DFT results

compound	symmetry	system	functional	remark	formation energy [eV atom⁻¹]	experiment
intermetallic Ti3Cu2Zn	P4/mmm	-	r2SCAN	-	-0.13	-
lanthanum nitride La4N	Pm-3m	nonmagnetic calculation	r2SCAN	-	-0.54	-
cesium beryllium oxide Cs2BeO2	I4/mmm	-	PBEsol+D3(BJ)	-	-1.77	-
intermetallic YAuInGa4	P4/mmm	-	SevenNet-0 (machine-learned potential)	-	-0.40	-
Mg3SeS2	P-3m1	-	r2SCAN	-	-1.60	-
C16H15FN2O4	P-1	-	r²SCAN+rVV10	-	-0.27	-
silicon disulfide	Pna2_1	-	HSE06+D3(BJ)	doubtful: it includes the strain energy of another functional's geometry	-0.81	SiS2 (Ibam): formation enthalpy -250.6 kJ/mol (298 K)
Ho2TeSe2	Immm	-	r²SCAN+rVV10	-	-2.00	-
HfTaCo2SnBi	P-4m2	-	r2SCAN	-	-0.26	-
intermetallic Rh3Cd2In	P4/mmm	-	SevenNet-0 (machine-learned potential)	-	-0.24	-
gallium telluride Ga5Te6	C2/m	-	PBEsol	-	-0.21	-
intermetallic Zr2Co15Ni2	R-3m	-	r2SCAN	-	-0.07	-
YAg	Pm-3m	-	r2SCAN	-	-0.32	formation enthalpy -53.6 kJ/mol
intermetallic Sr2PtPd3Ga4	P-4m2	-	mBEEF	doubtful: it includes the strain energy of another functional's geometry	-0.87	-
intermetallic SrAuZn2Ga	Imm2	-	r2SCAN	-	-0.44	-
barium gadolinium indium telluride Ba2GdInTe5	Cmc2_1	-	vdW-DF2	-	-1.38	-
RbUBS4	P2_1/m	-	r2SCAN	-	-1.36	-
CoCu8	I4/mmm	-	PBEsol	-	0.08	-
intermetallic MnAu4CuGa2	P4/mmm	-	PET-OMat-S (machine-learned potential)	not the ground state	-0.12	-
intermetallic La3Pd3Ga8	Immm	-	r2SCAN	-	-0.77	-
intermetallic Fe5Co6Ga	Immm	-	PBEsol	-	-0.09	-
intermetallic Ca2PdAl3	P6_3/mmc	-	r2SCAN	-	-0.60	-
zinc vanadium chloride ZnV2Cl6	C2/m	-	r²SCAN+U+rVV10	-	-1.53	-
scandium platinum boride Sc2PtB6	Pbam	-	r2SCAN	-	-0.67	-
nickel aluminum silicide Ni3Al2Si	Cmmm	-	r2SCAN	-	-0.53	-
intermetallic PdCd2	P-3m1	-	HSE06	-	-0.28	-
cobalt nickel boride CoNi3B4	Pm	-	PET-OMat-S (machine-learned potential)	-	-0.27	-
Sr2Mg2ZnHg3Si4	Cm	-	PBEsol	-	-0.24	-
MgPt4PdSb	P4/mmm	-	r2SCAN	-	-0.53	-
cesium potassium germanide CsK3Ge9	I4mm	-	r²SCANh	-	-0.14	-
intermetallic MgYScPd2	I-4m2	-	SevenNet-0 (machine-learned potential)	-	-0.70	-
Y2Fe2BC	Imma	-	PBEsol	-	-0.39	-